Task: give the experimental result for ZnH7C3NO6 (P63, Z = 6, 120 K, diffraction).
Answer: volume of the unit cell 1128 Å³, or 10.44 Å³ per atom

Task: give the experimental result for ThC2 (C2/c, 12 atoms per cell, diffraction).
Answer: volume of the unit cell 176.2 Å³, or 14.69 Å³ per atom